DFT results

lanthanum fluoride (P63/mmc) | r²SCAN | average volume per atom 14 Å³/atom [lab value: volume 13.70 Å³/atom (diffraction)]
silver dithionate (C2/m) | SevenNet-l3i5 (machine-learned potential) (remark: doubtful: it includes the strain energy of another functional's geometry) | ΔEf -0.8 eV/atom
Ag3Ga (Pm-3m) | HSE12 | lowest ω_opt(Γ) (< 0 if imaginary) 87.65 cm⁻¹
InAl5SbAs5 (P3m1) | TASK | median ħω of optical transitions 5.485 eV
VW2Mo (P4/mmm) | r²SCAN | perceptual lightness L* 79 | color coordinate a* 3 | yellowness (b*) 1 | C* 3
NbW8, film, in (100) orientation,, about 10 Å thick, with molybdenum in place of the outermost tungsten | r²SCAN (remark: doubtful) | electronic density of states near the Fermi level (within about 0.2 eV) 0.755 states/eV per atom
CsCl-type TbMg(100) with a rhombohedral Ti8C5(01-12) overlayer | r2SCAN+rVV10 | shortest interatomic distance across the interface 2.43 angstrom
Pd15PtSn4 (P4/mmm) | r²SCAN | free-carrier plasma energy without interband screening 2.22 eV | minimum Drude plasma frequency over polarization directions 1.77 eV | −ε′/ε″ (633 nm) 0.25 | fraction of incident sunlight absorbed by an opaque specimen 35 % | visible light transmittance of a 10 nm film 18 % | width of the hyperbolic frequency range 0.00 eV
K2NiF4-type Ba2ZrS4(001)/tetragonal AgIn5Se8(001) interface | r2SCAN+rVV10 with HSE06 band edges | valence band offset Ev(Ba2ZrS4) − Ev(AgIn5Se8) 0.19 eV | conduction band offset Ec(Ba2ZrS4) − Ec(AgIn5Se8) 0.37 eV
La2GeRuO8 (C2) | HSE | calculated energy band gap 2.0 eV
Ta2Nb3Mo2 (R-3m) | PBEsol + SOC | ωp 6.4 eV | r.m.s. band velocity at the Fermi level 0.51 ×10⁶ m/s | N(EF) for both spins 1.00 per eV per atom | total e–ph coupling constant 0.59 | electron-phonon coupling parameter for transport 0.55 | phonon energy at which the cumulative transport electron-phonon coupling reaches half its total 20 meV
dicalcium uranate (P21/c) | r²SCAN | hole eff. mass (b direction) 2.8 m0 | valence-band hole effective mass at an angle of 3° to a 8.3 m0